1. K2SbCl5 (P21/c): r2SCAN+rVV10 B_0 18 GPa
2. CaLa2Cu2O6 (I4/mmm): DFT (r2SCAN) B_0 148 GPa
3. pyrite-type PtAs2: DFT (PBEsol) B_0 156 GPa; vs experimental value: bulk modulus = 224 GPa (cubic pyrite, powder, synchrotron X-ray diffraction in diamond anvil cell)
4. BaAu2Cd5 (Immm): DFT (r2SCAN) B_0 55 GPa